Simulation summary

| Crystal | Symmetry | observed | Theory | Result |
|---|---|---|---|---|
| Ca3Ti2O7 | Cmcm | Ca3Ti2O7 (Cmc21): band gap = 3.94 eV (single crystal, 300 K, optical absorption) | HSE06 hybrid DFT | calculated Eg^dir 3.81 eV; calculated band gap in the presence of spin-orbit coupling 3.80 eV |
| AgPb5Cl12 | C2/m | - | HSE06 hybrid DFT | calculated Eg^dir 1.51 eV; calculated band gap in the presence of spin-orbit coupling 1.49 eV |
| CaC4O4 | I41/amd | - | HSE06 hybrid DFT | calculated Eg^dir 5.50 eV; calculated band gap in the presence of spin-orbit coupling 5.43 eV |
| AgAuF4 | I4/mcm | - | r2SCAN meta-GGA | calculated Eg^dir 1.36 eV; calculated band gap in the presence of spin-orbit coupling 1.25 eV |
| CaPt3O6 | Cmmm | - | HSE06 hybrid DFT | calculated Eg^dir 1.11 eV; calculated band gap in the presence of spin-orbit coupling 1.03 eV |
| Mg3WO6 | P21/c | - | HSE06 hybrid DFT | calculated Eg^dir 4.69 eV; calculated band gap in the presence of spin-orbit coupling 4.60 eV; calculated smallest same-k valence-to-conduction gap with SOC 4.60 eV |
| HfOSe | P213 | - | HSE06 hybrid DFT | calculated Eg^dir 4.14 eV; calculated band gap in the presence of spin-orbit coupling 3.17 eV |
| Ba4Pb2CuTi4TaNb2O22 | P4/mmm | - | HSE06 hybrid DFT | calculated Eg^dir 2.53 eV |
| In2GeSe | I-42d | - | HSE06 hybrid DFT | calculated Eg^dir 0.42 eV |
| RbLi2PuCl6 | R-3 | - | HSE06 hybrid DFT | calculated Eg^dir 3.68 eV |
| CaYNiF7 | P21 | - | r²SCAN+U | calculated Eg^dir 4.93 eV |
| C6H6N10O8 | P-1 | - | r²SCAN+rVV10 | calculated Eg^dir 1.87 eV |
| BiRhS | P213 | - | HSE06 hybrid DFT | calculated Eg^dir 1.31 eV; calculated band gap in the presence of spin-orbit coupling 0.76 eV |
| MgCdGe2As4 | I-4 | - | HSEsol | calculated Eg^dir 1.12 eV; crystal density 4.97 g/cm3; E_hull (compound itself excluded from the hull) 5 meV atom⁻¹ |
| MgZn2BeO4 | I-42m | - | HSE06 hybrid DFT | calculated Eg^dir 3.99 eV |
| Sc2AlF9 | P-3m1 | - | HSE06 hybrid DFT | calculated Eg^dir 9.03 eV; calculated band gap in the presence of spin-orbit coupling 8.96 eV |